DFT results

1. antiperovskite Sc3InB: DFT-r2SCAN lowest zone-center optical phonon frequency (negative if imaginary) 119.4 cm⁻¹, dimensionless electron–phonon coupling λ_el-ph 0.644, mean free path of electrons at room temperature 2.819 nm
2. sulvanite copper niobium sulfide: DFT-PBEsol (remark: without LO-TO splitting) highest optical phonon frequency at Γ 433 cm⁻¹; vs lab value: highest zone-centre phonon 440 cm⁻¹ (infrared reflectivity)
3. rhombohedral scandium iodide (R-3): r2SCAN+rVV10 crystal density 4.66 g cm⁻³, E_coh 3.58 eV per atom; vs lab value: density 4.7 g/cm³, cohesive energy 3.23 eV per atom (heats of formation)
4. tetragonal HfTaNb2N4 (P4mm): DFT-PBEsol V/N 11 Å3/atom
5. β-AgI (P63mc), at 2 GPa: DFT-PBEsol calculated band-gap energy 1.2 eV; vs lab value: AgI (wurtzite, P63mc) at ambient pressure: band gap 2.8 eV (300 K)
6. monoclinic Rb2VO3F (Cm): DFT-r2SCAN formation energy per atom -2.6 eV per atom
7. orthorhombic Ta3Co2Si2P (Cmcm): DFT-r2SCAN magnetization M 0.0 μB/atom
8. tetragonal MgZn2S3 (I-4m2): PET-OMat-S (machine-learned potential) formation energy per atom -1.0 eV per atom